Computed values

With PET-OMat-S (machine-learned potential), we obtain for AgAlSeTe (I212121) a volume of 28 A^3/atom.
Calculations on TeS7Cl2 (Pnma) with r2SCAN+rVV10 yield a volume of 26 A^3/atom. In the lab, it shows a volume of 26.49 Å³/atom (diffraction).
Calculations on CmIr2P2 (P4/nmm) with DFT-r2SCAN yield a volume of 16 A^3/atom.
With DFT-r2SCAN, we obtain for TiCu5 (Cmmm) a volume of 12 A^3/atom.
Calculations on Cs2AgRhF6 (Fm-3m) with SevenNet-0 (machine-learned potential) yield a volume of 18 A^3/atom.
With DFT-r2SCAN, we obtain for Pd6AgAu3Sb2 (Cm) (remark: doubtful: it relaxed to a cell whose proportions differ from the given one's by over 8%) a volume of 17 A^3/atom.
With DFT-r2SCAN, we obtain for Ca2ZrSnN4 (P2/m) a volume of 13 A^3/atom.
With r2SCAN+rVV10, we obtain for NaInTe2 (Ibam) a volume of 31 A^3/atom. When NaInTe2 (I4/mcm) is measured, the volume is 31.53 Å³/atom (diffraction).
Calculations on HfNi12Zn3 (P4/mmm) with DFT-r2SCAN yield a volume of 11 A^3/atom.
Calculations on Pd6BiTe2 (I4mm) with DFT-HSE06 yield a volume of 20 A^3/atom.
Calculations on AgPtF4 (I4/mcm) with DFT-r2SCAN yield a volume of 14 A^3/atom.
Calculations on Tl2Ca(SeO3)2 (C2/m) with r2SCAN+rVV10 yield a volume of 17 A^3/atom.
Calculations on Ba2ZnSeO6 (Fm-3m) with vdW-DF3-opt1 yield a volume of 13 A^3/atom.
Calculations on HfMnIrGe (F-43m) with vdW-DF3-opt1 yield a volume of 15 A^3/atom.
Calculations on Pd2Si (I4/mmm) with DFT-PBEsol yield a volume of 15 A^3/atom. Measurements on Pd2Si (P-62m) find a volume of 13.94 Å³/atom (diffraction).
Calculations on Ta3C2 (R-3m) with DFT-r2SCAN yield a volume of 13 A^3/atom.